When SrIr4Sn6 (I-42m) is calculated with DFT-r2SCAN, the unscreened plasma energy of free electrons is 2.92 eV, the least unscreened plasma energy over polarisations is 1.62 eV, the lowest plasmon is 14.76 eV, the sunlight absorbed by an opaque piece is 56 %, the daylight through a 10 nm film is 22 % and the width of hyperbolic range is 0.25 eV.
We ran DFT-HSE06 on Mn2O(PO4) (P-1) and found that its sizes of the largest moments within atomic spheres (Mn) is 4.21 μB.
When C₃H₁₀CaCl₂N₂O₄ (P1̄, triclinic) is calculated with DFT-HSE06, the theoretical least direct gap is 6.68 eV and the theoretical band gap with spin-orbit coupling is 6.67 eV.
We ran MACE-MPA-0 (machine-learned potential) on Cd₂P₂O₇ (C2/m, monoclinic) (remark: without LO-TO splitting) and found that its highest zone-center phonon is 1029 cm-1.
We ran DFT-r2SCAN on YPd2Ge2 (P4/nmm) and found that its volume is 18.3 Å³/atom.
We ran DFT-r2SCAN on orthorhombic MoB and found that its rms displacement along one axis at 298 K (Mo) is 0.047 Å and its rms displacement along one axis at 298 K (B) is 0.062 Å.
We ran PET-MAD-S 1.6 (machine-learned potential) on InGa₂AsSb₂ (Cm, monoclinic) and found that its shear modulus (Hill average) is 28.64 GPa, its Young's modulus (Hill average) is 72.09 GPa, its Poisson's ratio (Hill average) is 0.259, its Vickers hardness (empirical estimate) is 4.324 GPa, its longitudinal speed of sound in a polycrystal is 3.984 km/s and its transverse speed of sound in a polycrystal is 2.273 km/s.
When NiRh₂Pt intermetallic (I4̄m2, tetragonal) is calculated with DFT-r2SCAN, the states at the Fermi level per eV per atom of its element (Ni 3d) is 1.32, the states at the Fermi level per eV per atom of its element (Rh 4d) is 1.26 and the states at the Fermi level per eV per atom of its element (Pt 5d) is 0.87.
We ran r2SCAN+rVV10 on Cs2GeCl4 (C2/m) and found that its depth of the self-trapped hole's level is 2.57 eV and its hole self-trapping energy is 1.12 eV.
When cesium thallium manganese chloride (Cs₂TlMn₂Cl₇) (I4/mmm, tetragonal) is calculated with r2SCAN+U+rVV10, the sizes of spin moments (with spin-orbit coupling, Mn) is 4.45 μB.
We ran DFT-HSE06 on Rb3K3CoF8 (R-3m) and found that its theoretical least direct gap is 4.35 eV.
When skippenite (Bi2Se2Te) (R-3m) (at 1.5 GPa) is calculated with r2SCAN+rVV10, the volume is 29.8 Å³/atom. In experiments on Bi2Se2Te (R-3m) at ambient pressure, the volume is 29.43 Å³/atom (diffraction).